Computed values

With GFN1-xTB (tight binding), we obtain for germanium-III a cell volume per atom of 22.4 Å³ per atom. In experiments on it, the volume is 20.45 Å³/atom (diffraction).
With r2SCAN, we obtain for zinc-blende tungsten monocarbide a cell volume per atom of 12.9 Å³ per atom. Measurements on WC (P-6m2) find a volume of 10.38 Å³/atom (300 K, diffraction).
Calculations on W5Se2 in I4/mmm with optPBE-vdW yield a cell volume per atom of 18.1 Å³ per atom.
Calculations on PtNi2Y6 in Immm with r2SCAN yield a cell volume per atom of 24.0 Å³ per atom.
Calculations on SnAu3 in Pmmn with HSE06 yield a cell volume per atom of 19.1 Å³ per atom.
With PBE0, we obtain for Al6O3(PO4)4 in C2 a cell volume per atom of 13.1 Å³ per atom.
Calculations on SnIrS in P2_1/c with r2SCAN yield a cell volume per atom of 18.9 Å³ per atom.
With r²SCAN+rVV10, we obtain for Fe2Rb3Se4 in Pnma a cell volume per atom of 29.8 Å³ per atom. Experimentally, it has a volume of 30.38 Å³/atom (294 K, diffraction).
Calculations on C8H8HoNO9 in P-1 with r²SCAN+rVV10 yield a cell volume per atom of 9.9 Å³ per atom.
With PBEsol, we obtain for ordered Sr0.5Ca0.5Cl2 in P4/nmm (SL with (m, n) = (2, 2)) a cell volume per atom of 25.8 Å³ per atom.
Calculations on PbGaHf4 in I422 with HSE06 yield a cell volume per atom of 21.5 Å³ per atom.
Calculations on Sn5Y6 in Ibam with r2SCAN yield a cell volume per atom of 28.1 Å³ per atom.
With HSE06, we obtain for Hg3Cd4S6Se in R3m (at 1 GPa) a cell volume per atom of 25.7 Å³ per atom.
Calculations on AmNa8Si6O18 in R-3m with r2SCAN yield a cell volume per atom of 12.6 Å³ per atom.
Calculations on Zr2Ti5C3N4 in R3m with r2SCAN yield a cell volume per atom of 10.6 Å³ per atom.
Calculations on yttrium titanium tantalum oxide (YTiTaO6) in P-31c with r2SCAN yield a cell volume per atom of 12.4 Å³ per atom.
Calculations on ordered Ge0.25Si0.75 in Cc (uniaxial strain ε = +3% along [100]) with PBEsol yield a cell volume per atom of 18.9 Å³ per atom.
Calculations on ZrSrN2 in R-3m with LDA yield a cell volume per atom of 13.9 Å³ per atom.
Calculations on BiLi2SbTe4 in P2/m with r²SCAN+rVV10 yield a cell volume per atom of 28.7 Å³ per atom.
Calculations on XeN2O4F2 in P-1 with HSE06+D3(BJ) yield a cell volume per atom of 16.7 Å³ per atom.
Calculations on PbZnS2 in I-42d with HSE06 (remark: doubtful: it relaxed to a cell whose proportions differ from the given one's by over 8%) yield a cell volume per atom of 24.6 Å³ per atom.
Calculations on Pt5Pd5Nb2 in C2/m with r2SCAN yield a cell volume per atom of 15.3 Å³ per atom.
Calculations on PdTa3 in Pm-3n with MACE-MPA-0 (machine-learned potential) yield a cell volume per atom of 17.0 Å³ per atom.
Calculations on defect chalcopyrite In2HgTe4 with r²SCAN0 yield a cell volume per atom of 35.7 Å³ per atom. When it is measured, the volume is 33.81 Å³/atom (diffraction).
With r²SCAN+rVV10, we obtain for Cd6Yb in I23 a cell volume per atom of 22.1 Å³ per atom. Experiment gives it a volume of 22.76 Å³/atom (diffraction).
With r²SCAN+rVV10, we obtain for Ta5As4 in I4/m a cell volume per atom of 18.3 Å³ per atom. Experiment gives it a volume of 18.29 Å³/atom (diffraction).
Calculations on chalcopyrite cadmium germanium diarsenide with MACE-MPA-0+D3(BJ) (machine-learned potential) yield a cell volume per atom of 25.3 Å³ per atom.
With PBEsol, we obtain for SnGa4S7 in Pc a cell volume per atom of 22.8 Å³ per atom. When SnGa4S7 (Pc) is measured, the volume is 22.91 Å³/atom (293 K, diffraction).
With r²SCAN+D4, we obtain for C17H15NO4 in P1 (at 6 GPa) (remark: doubtful: the cell isn't fully relaxed) a cell volume per atom of 7.5 Å³ per atom. When C17H15NO4 (P1) at ambient pressure is measured, the volume is 10.02 Å³/atom (293 K, diffraction).
With r2SCAN, we obtain for RuCrTi2N4 in P3m1 a cell volume per atom of 9.3 Å³ per atom.
With r2SCAN, we obtain for Be11Co2 in I-43m a cell volume per atom of 8.4 Å³ per atom.
With HISS, we obtain for Hf3ZrGe4Sb4 in I4mm (at 4 GPa) a cell volume per atom of 19.8 Å³ per atom.